How well do first-principles methods describe β-Ga2O3 (C2/m)?

Highest zone-center phonon (calculated without LO-TO splitting). Calculations give 768 cm⁻¹ with HSE06, 777 cm⁻¹ with r2SCANh, 798 cm⁻¹ with r2SCAN0, 768 cm⁻¹ with r2SCAN+rVV10, 769.6 cm⁻¹ with r2SCAN+D4, 732.6 cm⁻¹ with PBEsol, 726.3 cm⁻¹ with PET-OMAD-S (machine-learned potential), 761.3 cm⁻¹ with r2SCAN, 709.8 cm⁻¹ with PBE and 723.8 cm⁻¹ with PET-OMat-S+D3(BJ) (machine-learned potential). In the lab it is 766.7 cm⁻¹ (monoclinic beta, single crystal, 300 K, Raman scattering) and 763 cm⁻¹ (β, 298 K, Ag(10), highest Raman-active mode).

Electron mobility at 300 K. Calculations give 209 cm²/(V s) with AMSET (r2SCAN's bands fitted to HSE06's, with spin-orbit coupling). Measurements give 172 cm²/(V s) (β, single crystal, 298 K, Hall mobility, maximum experimental value, n-type), 180 cm²/(V s), 160 cm²/(V s) (295 K, Hall mobility, Hall effect) and 152 cm²/(V s) (β, single crystal, 298 K, Hall mobility, maximum value, Czochralski-grown, electron density below 1e17 cm-3).

Heat capacity at 300 K. Calculations give 91.7 J/(K mol Ga2O3) with r2SCAN, 92 J/(K mol Ga2O3) with first-order quasi-harmonic phonons in HSE06 (with r2SCAN's k-mesh correction), 93.55 J/(K mol Ga2O3) with PBEsol, 94 J/(K mol Ga2O3) with PBEsol, quasi-harmonic to first order, at constant pressure, with the electrons' part, if any, 94 J/(K mol Ga2O3) with PET-OMAD-S (machine-learned potential) and 92 J/(K mol Ga2O3) with r2SCAN, quasi-harmonic to first order, at constant pressure, with the electrons' part, if any. Experiment gives 91.8 J/(mol K) (heat capacity, 298 K).

Electron mass. Calculations give 0.27 m_e with r2SCAN, 0.28 m_e with HSE06 with spin-orbit coupling where it matters, 0.28 m_e with HSE06 with spin-orbit coupling where it matters, over all directions, 0.27 m_e with r2SCAN+rVV10 and 0.27 m_e with r2SCAN, without spin-orbit coupling, over all directions. In the lab it is 0.28 m_e (β, single crystal, approximate) and 0.284 m_e (β, single crystal, 300 K, isotropic, no detectable anisotropy, n-type, optical Hall effect).

Static dielectric constant. Calculations give 10.8 with HSE06, 10.9 with r2SCAN+rVV10, 10.9 with r2SCAN, 10.8 with PBE0, 10.6 with r2SCANh, 10.5 with HSEsol, 10.86 with r2SCAN+D4, 11.4 with LDA, 11.83 with PBEsol, 12.3 with PBE, 12.7 with RPBE, 12.6 with BLYP, 10.2 with r2SCAN0 and 12 with revPBE+D3. In the lab it is 10 (approximate).

Band gap. Calculations give 4.83 eV with GW (G0W0@r2SCAN), 4.17 eV with HSE06, 3.70 eV with GW (G0W0@PBE), 3.94 eV with r2SCANh, on the r2SCAN structure, 5.41 eV with GW (G0W0@HSE06), 2.19 eV with LDA, 1.98 eV with PBE+D4, 4.90 eV with PBE0, 2.19 eV with PBE, 2.34 eV with revPBE+D3(BJ), 2.94 eV with r2SCAN, 2.21 eV with PBEsol, 2.26 eV with AM05 and 3.09 eV with r2SCAN+D3. Experiment gives 4.9 eV (direct), 4.6 eV (β), 4.7 eV (β, approximate) and 4.71 eV (beta, monoclinic, single crystal, optical transmission).